With r²SCAN, we obtain for NbMn4Ir (F-43m) a net magnetization of 0.00 μB per atom. With r²SCAN+U, we obtain for Cs2KFeOF5 (I4mm) a net magnetization of 0.00 μB per atom. With r²SCAN, we obtain for La2Fe3Sn5 (C2/m) a net magnetization of 0.00 μB per atom. Calculations on Co2V2O7 (C2/m) with r²SCAN+U yield a net magnetization of 0.00 μB per atom. Calculations on Ca3Cr3(AsO4)4 (P2_1/c) with r²SCAN+U yield a net magnetization of 0.00 μB per atom. With r²SCAN, we obtain for Sc2CoIn (Fm-3m) a net magnetization of 0.00 μB per atom. With r²SCAN, we obtain for MnCu14Si (Amm2) a net magnetization of 0.00 μB per atom. With r²SCAN, we obtain for Eu3Ir4Ge4 (I-43m) a net magnetization of 0.00 μB per atom. With r²SCAN, we obtain for YMgCo (P-62m) a net magnetization of 0.00 μB per atom. Calculations on LiPb2MnO6 (R3) with r²SCAN yield a net magnetization of 0.22 μB per atom. Calculations on UMoO6 (P2_1/c) with r²SCAN yield a net magnetization of 0.00 μB per atom. Calculations on huntite-type YGa3(BO3)4 (R32) with r²SCAN+rVV10 yield a net magnetization of 0.00 μB per atom. With r²SCAN+rVV10, we obtain for PaOCl (R-3m) a net magnetization of 0.00 μB per atom. Calculations on KNaNp2Br8 (P-1) with r²SCAN+U yield a net magnetization of 0.67 μB per atom. With r²SCAN, we obtain for Fe2MnAl (P4/mmm) a net magnetization of 2.01 μB per atom. Measurements on Fe2MnAl (Fm-3m) find a saturation moment per atom of 0.395 μB (magnetization). With r²SCAN+rVV10, we obtain for Rb4ThPu3Se8 (R-3m) a net magnetization of 1.00 μB per atom. With HSE12, we obtain for K2BaMnV2O8 (P-3m1) (+2% isotropic strain within the (11-20) plane) a net magnetization of 0.36 μB per atom. Calculations on TaS5 (P2_1/m) with r²SCAN+D4 yield a net magnetization of 0.00 μB per atom. Calculations on Sr4BiAsO (I4mm) with r²SCAN+rVV10 yield a net magnetization of 0.00 μB per atom. Calculations on CoPtCuAl5 (P4mm) with SCAN yield a net magnetization of 0.10 μB per atom. With r²SCAN, we obtain for Dy5P4S (I4/m) (remark: 4f moments left out) a net magnetization of 0.00 μB per atom. Calculations on Tl2PbNp3O12 (R-3m) with r²SCAN yield a net magnetization of 0.06 μB per atom. Calculations on HgPu2F7 (Cmmm) with r²SCAN yield a net magnetization of 0.00 μB per atom. Calculations on FeCoPt5 (R3m) with BLYP yield a net magnetization of 0.88 μB per atom.